crystal  symmetry  method  compression modulus [GPa]  observed
Zr5Sn3S  P63/mcm, hexagonal  DFT-r2SCAN  121  -
Cd3PbSe4  Pm-3m, cubic  DFT-r2SCAN  63  -
NaGeAs  P63mc  DFT-PBEsol  37  -
K2MgSn2S6  C2/m, monoclinic  r2SCAN+rVV10  42  -
BeZn3Se2STe  Cm, monoclinic  DFT-PBEsol  66  -
TiTaNb6  Amm2, orthorhombic  SevenNet-0 (machine-learned potential)  168  -
Y5Ga6  Cmmm, orthorhombic  DFT-r2SCAN  74  -
Mg2Nb2O7  P21/c, monoclinic  DFT-r2SCAN  140  -
Ba5PtAs2O  Cmc21, orthorhombic  r2SCAN+rVV10  33  -
SiTe  Cmc21, orthorhombic  r2SCAN+rVV10  28  -
SmMnSbO  P4/nmm, tetragonal  DFT-r2SCAN  70  -
Nb21S8  I4/m, tetragonal  DFT-r2SCAN  192  -
Sr6Sn2N  Fm-3m, cubic  DFT-r2SCAN  31  -
Hf2Ru5SiB2  P4/mbm, tetragonal  DFT-r2SCAN  270  -
Y2Fe14Ga3C2  C2/m, monoclinic  DFT-r2SCAN  136  -
Be4SbO7  F-43m, cubic  DFT-r2SCAN  194  -
CeZr6Sn16TcO48  P3, trigonal  DFT-r2SCAN  197  -
C2H10Ga2Ge4N2O12  P-1, triclinic  r2SCAN+rVV10  45  -
rock-salt GaP  Fm-3m  DFT-r2SCAN  99  GaP (cubic, F-43m): bulk modulus = 89 GPa
ZrTaSi  Fmmm, orthorhombic  DFT-PBEsol  176  -
AgAlGeO4  I-4, tetragonal  r2SCAN+rVV10  76  -
Ca2YMgTe4  P2/m, monoclinic  r2SCAN+rVV10  49  -
UMo2O8  Pban, orthorhombic  DFT-r2SCAN  142  -
scheelite-type BaMoO4  -  AM05, under hydrostatic pressure  57  bulk modulus = 56 GPa (scheelite, high-pressure synchrotron powder X-ray diffraction)
K3GaS3  P21/c, monoclinic  r2SCAN+rVV10  23  -
Fe3Co4  I4/mmm, tetragonal  DFT-r2SCAN  203  -
C8H14CuO12  P21, monoclinic  r2SCAN+rVV10  27  -
Ti6O2N  Pnnm, orthorhombic  DFT-r2SCAN  199  -
cubic Mn2FeGa  -  MACE-MPA-0 (machine-learned potential)  147  -
ordered Ga0.5Al0.5As  P2/m, monoclinic  DFT-PBEsol  65  -
orthorhombic SrH2  -  DFT-r2SCAN  39  SrH2 (P63/mmc): bulk modulus = 42.4 GPa (extrapolated to zero pressure from above about 7 GPa, at room temperature, by x-ray diffraction under compression, on a powder)
CsSbCl4  C2/m, monoclinic  r2SCAN+rVV10  17  -